Within r2SCAN and HSE06, InRuO4 [P21/c, monoclinic] is found to have a high-frequency dielectric constant of 7.61, an ε_ionic of 20.2, a refractive index of 2.76, a birefringence Δn of 0.341, a R (below E_g) of 0.219 and an electronic polarisability of 11.5 Å³ per formula unit. Within HSE06 hybrid DFT, Co(IO3)2 [P21, monoclinic] is found to have a high-frequency dielectric constant of 3.82, a refractive index of 1.96, a birefringence Δn of 0.188, a R (below E_g) of 0.104 and an electronic polarisability of 15.3 Å³ per formula unit. Within HSE06 hybrid DFT, Cs2MoS4 [Pnma, orthorhombic] is found to have a high-frequency dielectric constant of 3.90, a refractive index of 1.98, a birefringence Δn of 0.044, a R (below E_g) of 0.108 and an electronic polarisability of 26.9 Å³ per formula unit. Within HSE06 hybrid DFT, Ba2VS3F2 [Pnma, orthorhombic] is found to have a high-frequency dielectric constant of 4.25, a refractive index of 2.06, a birefringence Δn of 0.139, a R (below E_g) of 0.120 and an electronic polarisability of 22.9 Å³ per formula unit. Within HSE06 hybrid DFT, Ca2MgPtO6 [P21/c, monoclinic] is found to have a high-frequency dielectric constant of 11.7, a refractive index of 3.42, a birefringence Δn of 0.738, a R (below E_g) of 0.300 and an electronic polarisability of 21.5 Å³ per formula unit. ZnBeSe2 [I-42d, tetragonal] was studied in HSE06 hybrid DFT, where its high-frequency dielectric constant equals 5.83, its refractive index equals 2.41, its birefringence Δn equals 0.026, its R (below E_g) equals 0.172 and its electronic polarisability equals 11.6 Å³ per formula unit. scheelite-type NaTcO4 [I41/a, tetragonal] was studied in HSE06 hybrid DFT, where its high-frequency dielectric constant equals 2.97, its refractive index equals 1.72, its birefringence Δn equals 0.064, its R (below E_g) equals 0.070 and its electronic polarisability equals 7.75 Å³ per formula unit. Within r2SCAN meta-GGA, Rb3K3BaHfNb6O21 [P1, triclinic] is found to have a high-frequency dielectric constant of 4.83, a minimum optical phonon frequency at q = 0 of 104 1/cm, a highest Γ-point phonon frequency including LO–TO splitting of 853 1/cm and an average frequency of the IR-active modes of 201 1/cm. Within HSE06 hybrid DFT, orthorhombic FeGaO3 [Pna21, orthorhombic] is found to have a high-frequency dielectric constant of 4.61, a refractive index of 2.15, a birefringence Δn of 0.070, a R (below E_g) of 0.133 and an electronic polarisability of 6.82 Å³ per formula unit. Cd2Os(CN)6 [P-31m, trigonal] was studied in r2SCAN meta-GGA, where its high-frequency dielectric constant equals 3.79, its ε_ionic equals 3.48, its refractive index equals 1.95, its birefringence Δn equals 0.145, its R (below E_g) equals 0.103 and its electronic polarisability equals 26.7 Å³ per formula unit. Within HSE06 hybrid DFT, BaAgAs [P63/mmc, hexagonal] is found to have a high-frequency dielectric constant of 11.1, a refractive index of 3.33, a birefringence Δn of 0.725, a R (below E_g) of 0.289 and an electronic polarisability of 15.1 Å³ per formula unit. Within HSE06 hybrid DFT, KH4C2PO6 [P21] is found to have a high-frequency dielectric constant of 2.26, a refractive index of 1.50, a birefringence Δn of 0.057, a R (below E_g) of 0.040 and an electronic polarisability of 10.8 Å³ per formula unit. Within r2SCAN meta-GGA, Cs2RbYF6 [Fm-3m, cubic] (remark: has imaginary modes) is found to have a high-frequency dielectric constant of 2.12, a refractive index of 1.45, a birefringence Δn of 0.000, a R (below E_g) of 0.034, an electronic polarisability of 14.6 Å³ per formula unit and a highest polar LO phonon frequency of 468 1/cm. RhPSe [P213, cubic] was studied in r2SCAN meta-GGA, where its high-frequency dielectric constant equals 17.4, its ε_ionic equals 3.13, its refractive index equals 4.17, its birefringence Δn equals 0.000, its R (below E_g) equals 0.376 and its electronic polarisability equals 9.98 Å³ per formula unit. BaMgCr2O8 [P-3m1, trigonal] was studied in HSE06 hybrid DFT, where its high-frequency dielectric constant equals 3.03, its refractive index equals 1.74, its birefringence Δn equals 0.103, its R (below E_g) equals 0.073 and its electronic polarisability equals 17.9 Å³ per formula unit. Lu4Hf3O12 [P-1, triclinic] was studied in r2SCAN meta-GGA, where its high-frequency dielectric constant equals 4.15, its ε_ionic equals 13.7, its refractive index equals 2.04, its birefringence Δn equals 0.046, its R (below E_g) equals 0.117 and its electronic polarisability equals 29.4 Å³ per formula unit. Within r2SCAN and r2SCAN+rVV10, BaS3 [P21212, orthorhombic] is found to have a high-frequency dielectric constant of 5.59, an ε_ionic of 5.91, a refractive index of 2.36, a birefringence Δn of 0.491, a R (below E_g) of 0.164 and an electronic polarisability of 15.3 Å³ per formula unit. Within HSE06 hybrid DFT, Ba2YInTe5 [Cmc21, orthorhombic] is found to have a high-frequency dielectric constant of 7.28, a refractive index of 2.70, a birefringence Δn of 0.146, a R (below E_g) of 0.211 and an electronic polarisability of 52.7 Å³ per formula unit. Within r2SCAN+U and HSE06, Bi2CuMnO6 [C2] is found to have a high-frequency dielectric constant of 7.01, an ε_ionic of 32.3, a refractive index of 2.65, a birefringence Δn of 0.110, a R (below E_g) of 0.204 and an electronic polarisability of 19.1 Å³ per formula unit. Within r2SCAN and PBEsol+U, ZrV2Se4 [Cm, monoclinic] is found to have a high-frequency dielectric constant of 13.5, an ε_ionic of 5.54, a refractive index of 3.68, a birefringence Δn of 0.398, a R (below E_g) of 0.328 and an electronic polarisability of 28.5 Å³ per formula unit. Tl3PO4 [P63, hexagonal] was studied in HSE06 hybrid DFT, where its high-frequency dielectric constant equals 4.11, its refractive index equals 2.03, its birefringence Δn equals 0.056, its R (below E_g) equals 0.115 and its electronic polarisability equals 19.5 Å³ per formula unit. Within r2SCAN+D3, cristobalite-type BPO4 [I-4, tetragonal] is found to have a high-frequency dielectric constant of 2.55. In the lab, it shows an electronic permittivity of 2.7 (tetragonal I-4, single crystal, in the basal plane, 300 K, FTIR reflectivity). Within r2SCAN and HSE06, antipovite (Cu5O2(PO4)2) is found to have a high-frequency dielectric constant of 3.49, an ε_ionic of 4.23, a refractive index of 1.87, a birefringence Δn of 0.188, a R (below E_g) of 0.092 and an electronic polarisability of 21.0 Å³ per formula unit. KMo2O2(PO4)(P2O7) [C2/c, monoclinic] was studied in r2SCAN+U and HSE06 (remark: has imaginary modes), where its high-frequency dielectric constant equals 2.76, its refractive index equals 1.66, its birefringence Δn equals 0.056, its R (below E_g) equals 0.062, its electronic polarisability equals 24.0 Å³ per formula unit and its highest polar LO phonon frequency equals 1259 1/cm.